## cubic aluminum phosphide, at 1 GPa
DFT-HSE06 results
calculated band gap Eg: 2.35 eV
experiment: AlP (F-43m) at ambient pressure: band gap = 2.49 eV

## Ca3AsCl3 (space group Pm-3m)
GW (G₀W₀@r2SCAN) results
calculated band gap Eg: 3.91 eV

## Pd4Be3Al (space group P4/mmm)
DFT-r2SCAN results
calculated band gap Eg: 0.00 eV

## β-lithium antimonide, [001], [110] shear strain component = +3.6%
HSE06@PBE results
calculated band gap Eg: 1.10 eV
experiment: unstrained Li3Sb (β, Fm-3m): band gap = 1.25 eV

## HgBaO2 (space group R-3m)
HSE06@PBE results
calculated band gap Eg: 3.93 eV

## CdTmCsTe3 (space group Cmcm)
DFT-HSE06 results
remark: 4f levels left out
calculated band gap Eg: 2.27 eV
experiment: band gap = 2.01 eV (orthorhombic)

## Be2CaSb2 (space group P-3m1)
HSE06@PBE results
calculated band gap Eg: 0.80 eV

## In3Zn2CuLu3H (space group P-6), nonmagnetic calculation
DFT-r2SCAN results
calculated band gap Eg: 0.00 eV

## TiSi3C4 (space group P-4m2)
DFT-PBE results
calculated band gap Eg: 1.08 eV

## rock-salt sodium bromide (space group Fm-3m)
GW (G₀W₀@PBE) results
calculated band gap Eg: 6.58 eV
experiment: band gap = 7.1 eV

## Au7P10I (space group P-62m)
DFT-HSE06 results
calculated band gap Eg: 1.05 eV

## BeTlCl3 (space group Pnma)
DFT-HSE06 results
calculated band gap Eg: 3.50 eV

## D019 GaTi3
DFT-HSE06 results
calculated band gap Eg: 0.00 eV

## Al2GaNP2 (space group P3m1), (0001) plane strained biaxially by -2.25%, remaining dimensions unchanged
PBE0 results
calculated band gap Eg: 1.57 eV

## sodium magnesium phosphate (NaMgPO4) (space group I-4)
DFT-HSE06 results
calculated band gap Eg: 6.60 eV

## MgIn2S4 (space group Imma)
DFT-r2SCAN results
calculated band gap Eg: 1.52 eV

## ordered Sn0.25Si0.25Ge0.5 (space group P-4m2)
rSCAN results
calculated band gap Eg: 0.25 eV

## D022 titanium trialuminide (space group I4/mmm), at 3 GPa
rVV10 results
calculated band gap Eg: 0.00 eV
experiment: TiAl3 (phase not stated) at ambient pressure: band gap = 0 eV (metallic, no gap)

## rock-salt scandium antimonide (space group Fm-3m), -0.5% (110) biaxial strain
DFT-PBE results
calculated band gap Eg: 0.00 eV

## KSi2BO6 (space group R3)
DD-r2SCANH results
calculated band gap Eg: 9.06 eV

## TlErP2Se6 (space group P21)
DFT-HSE06 results
remark: 4f levels left out
calculated band gap Eg: 2.06 eV
experiment: band gap = 2.13 eV (powder, diffuse reflectance)

## MnCa3O4 (space group Cmc21)
r2SCAN+rVV10 results
calculated band gap Eg: 2.36 eV

## B2NP (space group P-4m2)
PBE0@PBE results
calculated band gap Eg: 2.74 eV

## Fe5Mn5B4Si2 (space group Cm), -2% (001) biaxial strain
DFT-PBEsol results
calculated band gap Eg: 0.00 eV

## Be2MgP2 (space group P-3m1)
r2SCANh results
calculated band gap Eg: 1.52 eV

## ThPbCl8 (space group Cm)
DFT-HSE06 results
calculated band gap Eg: 4.02 eV

## Cu2O (space group Pn-3m), +1.5% biaxial strain in the (001) plane
DFT (LDA) results
calculated band gap Eg: 0.51 eV
experiment: unstrained Cu2O (cuprite, Pn-3m): band gap = 2.1 eV

## zinc-blende aluminum arsenide, +0.75% (110) biaxial strain
HSE03 results
calculated band gap Eg: 1.89 eV
experiment: unstrained AlAs (zincblende, F-43m): band gap = 2.15 eV (298 K)

## carbon dioxide-V
DFT (LDA) results
calculated band gap Eg: 7.56 eV

## AlSb (space group F-43m), +3% uniaxial strain along [001]
GW (G₀W₀@PBE) results
calculated band gap Eg: 1.56 eV
experiment: unstrained AlSb (F-43m): band gap = 1.6 eV

## SrNbVO6 (space group Cm)
DFT-HSE06 results
calculated band gap Eg: 3.98 eV

## PdBaO2 (space group P4/mmm)
DFT-r2SCAN results
calculated band gap Eg: 0.00 eV